ErNiAl (ZrNiAl type, P-62m, 9 atoms per cell) | measured | cell volume 160.1 Å³, or 17.79 Å³ per atom
Rb2CuCl2Br2 (Cmce, Z = 4, 295 K, neutron powder diffraction) | measured | cell volume 856.2 Å³, or 30.58 Å³ per atom
CaTiO3 (I4/mcm, 20 atoms per cell, 298 K, diffraction) | measured | cell volume 235.3 Å³, or 11.76 Å³ per atom
KPH3O3F (P21/c, 36 atoms per cell, diffraction) | measured | cell volume 457.2 Å³, or 12.70 Å³ per atom